{"formula": "CdI2-type GeI2", "sg": "P-3m1", "case": "sheet, 2 layers", "xc": "r2SCAN+rVV10", "energy of cleavage [J/m2]": 0.2}
{"formula": "hexagonal intermetallic Zr2Re3Fe", "sg": "P6_3/mmc, hexagonal", "xc": "DFT-r2SCAN", "atomic volume [Å³ per atom]": 17}
{"formula": "orthorhombic Th2ReN3 (thorium rhenium nitride)", "sg": "Immm, orthorhombic", "xc": "r2SCAN+rVV10", "decomposition energy ΔEd (compound minus competing phases) [meV per atom]": 65}
{"formula": "cubic intermetallic Li2TbAl", "sg": "Fm-3m, cubic", "xc": "DFT-PBEsol", "remark": "4f moments left out", "total magnetic moment per atom [Bohr magnetons per atom]": 0.0}
{"formula": "orthorhombic KY2CuSe4 (potassium yttrium copper selenide)", "sg": "Cmcm, orthorhombic", "xc": "DFT-HSE06", "calculated bandgap [eV]": 1.7}
{"formula": "monoclinic TaV4N5 (tantalum vanadium nitride)", "sg": "C2, monoclinic", "xc": "DFT-r2SCAN", "crystallographic density Dx [g/cm^3]": 8.39, "atomisation energy per atom [eV per atom]": 6.39, "electronic DOS g(EF) [per eV per atom]": 0.082}
{"formula": "rhombohedral RuRh3As12 (ruthenium rhodium arsenide)", "sg": "R-3, rhombohedral", "xc": "DFT-r2SCAN", "crystallographic density Dx [g/cm^3]": 7.09, "decomposition energy ΔEd (compound minus competing phases) [meV per atom]": 14, "atomisation energy per atom [eV per atom]": 4.01, "electronic DOS g(EF) [per eV per atom]": 0.32}
{"formula": "cubic RbBaIrH6 (rubidium barium iridium hydride)", "sg": "F-43m, cubic", "xc": "at 0 K, PBEsol", "maximum clamped Pockels coefficient r^S [pm/V]": 7.44, "max. n³r^S [pm/V]": 51.7, "maximum clamped n³r/ε (ε along the applied field) [pm/V]": 6.15}
{"formula": "monoclinic RbPt2B2 (rubidium platinum boride)", "sg": "C2/m, monoclinic", "case": "wavelength: 633, thickness: 10", "xc": "PBEsol, from the optical spectrum", "Drude plasma energy ħω_p [eV]": 3.29}
{"formula": "tetragonal Mn2B6O11", "sg": "P4bm, tetragonal", "case": "double counting: following, kelvin: 600", "xc": "PBEsol+DMFT at 600 K", "magnetic-ion share of the DMFT DOS at the gap edge where that share is smaller (0 if gapless or if a wide band sets the gap) [%]": 58, "site-averaged persistent magnetic moment μ_Mn in DMFT [μ_B]": 4.9}
{"formula": "Li2CuN", "sg": "Pnma", "xc": "r2SCAN+rVV10", "atomic volume [Å³ per atom]": 10}
{"formula": "cubic CrH2 (chromium hydride)", "sg": "Fm-3m, cubic", "xc": "DFT-PBE", "remark": "not the ground state", "total magnetic moment per atom [Bohr magnetons per atom]": 0.3}
{"formula": "monoclinic Cr2F7 (chromium fluoride)", "sg": "C2/c, monoclinic", "xc": "r2SCAN+U", "atomic volume [Å³ per atom]": 13}
{"formula": "hcp Cd", "sg": "P6_3/mmc, hexagonal", "case": "ε_[0001] = -0.8%, uniaxial", "expt.": "unstrained Cd (P63/mmc): volume 21.59 Å³/atom (diffraction)", "xc": "DFT-r2SCAN", "atomic volume [Å³ per atom]": 22}
{"formula": "rock-salt NbC", "sg": "Fm-3m, cubic", "xc": "DFT-r2SCAN", "density of electronic states g(E) within roughly 0.2 eV on either side of the Fermi level [states/eV per atom]": 0.346, "average electron speed at the Fermi level [10⁵ m/s]": 8.593}
{"formula": "D022 TaPd3", "xc": "DFT-PBE", "shear modulus of elasticity [GPa]": 87, "Young's modulus [GPa]": 231}
{"formula": "(100)-oriented orthorhombic MnSeO3 surface", "sg": "Pnma, orthorhombic", "case": "9.0 Å thin film", "xc": "DFT-r2SCAN", "remark": "not the ground state", "total magnetic moment per atom [Bohr magnetons per atom]": 1.0}
{"formula": "half-Heusler HfIrSb", "xc": "DFT-r2SCAN", "remark": "without LO-TO splitting", "highest optical phonon frequency at Γ [cm⁻¹]": 175}
{"formula": "Na2HgO2", "sg": "I4/mmm", "case": "neutral Na-on-Hg antisite, 25-atom cell", "xc": "PBE+D3(BJ)", "total magnetization of the cell [μ_B]": 1, "max. atomic spin moment ms [μ_B]": 0.286}
{"formula": "trigonal Rb2PtC2 (rubidium platinum carbide)", "sg": "P-3m1, trigonal", "case": "under biaxial strain of +1.5% in the (0001) plane", "xc": "DFT-PBEsol", "lowest optical-branch frequency at the BZ center (negative for an imaginary mode) [cm⁻¹]": 34.31, "average κL at 300 K [W/m-K]": 5.636, "κL (⊥ c, 300 K) [W/m-K]": 1.139, "c-axis lattice thermal conductivity at 300 K [W/m-K]": 14.63, "average lattice thermal conductivity of the isotopically pure crystal at 300 K [W/m-K]": 5.689}
{"formula": "BaAu2Se2", "sg": "Fmmm", "xc": "r2SCAN+rVV10", "bulk elastic modulus [GPa]": 53}
{"formula": "pyrochlore Nd2Zr2O7", "case": "element: Nd", "xc": "r2SCAN, harmonic", "r2SCAN rms vibrational amplitude of Nd per Cartesian direction at 298 K [Å]": 0.088}
{"formula": "ThFeAsN", "sg": "P4/nmm", "xc": "r2SCAN, averaged at 300 K", "mean hole effective mass mh* [m_e]": 0.67}
{"formula": "monoclinic TiPtSi2 (titanium platinum silicide)", "sg": "P2_1/m, monoclinic", "case": "under biaxial strain of +1.5% in the (001) plane", "xc": "DFT-PBEsol", "maximum distance from Ti to its first-shell neighbors [Å]": 2.985, "strain perpendicular to the (001) plane [%]": -1.464}
{"formula": "theta-TaN", "sg": "P-6m2, hexagonal", "expt.": "volume 10.78 Å³/atom (diffraction)", "xc": "DFT-r2SCAN", "atomic volume [Å³ per atom]": 11}
{"formula": "hexagonal SiC", "sg": "P6_3/mmc, hexagonal", "xc": "DFT (LDA)", "density of electronic states g(E) within roughly 0.2 eV on either side of the Fermi level [states/eV per atom]": 0.107}
{"formula": "HoOCl", "sg": "P4/nmm", "xc": "DFT-r2SCAN", "high-frequency dielectric constant": 4.04}
{"formula": "cubic TiPdGe (titanium palladium germanide)", "sg": "F-43m, cubic", "xc": "DFT-PBEsol", "C44 [GPa]": 76.91, "polycrystalline Poisson's ratio ν (Hill average)": 0.337, "vL (polycrystal) [km s⁻¹]": 5.484, "polycrystalline transverse sound velocity [km s⁻¹]": 2.719, "Debye temperature (elastic) [K]": 353.5}
{"formula": "RbLu2F7", "sg": "Cccm", "xc": "DFT-r2SCAN", "crystallographic density Dx [g/cm^3]": 5.73, "decomposition energy ΔEd (compound minus competing phases) [meV per atom]": 28, "atomisation energy per atom [eV per atom]": 5.68}
{"formula": "orthorhombic Cs2Mn3Te4 (cesium manganese telluride)", "sg": "Ibam, orthorhombic", "xc": "DFT-PBE", "crystallographic density Dx [g/cm^3]": 4.90, "decomposition energy ΔEd (compound minus competing phases) [meV per atom]": -73, "atomisation energy per atom [eV per atom]": 3.13}
{"formula": "B2 ScPt", "sg": "Pm-3m", "xc": "r2SCAN+rVV10", "crystallographic density Dx [g/cm^3]": 11.37, "decomposition energy ΔEd (compound minus competing phases) [meV per atom]": 11, "atomisation energy per atom [eV per atom]": 6.46, "electronic DOS g(EF) [per eV per atom]": 0.54}
{"formula": "AgNi", "sg": "P-3m1", "case": "on the lattice of RuNi", "xc": "DFT (LDA)", "remark": "doubtful", "total magnetic moment per atom [Bohr magnetons per atom]": 0.2}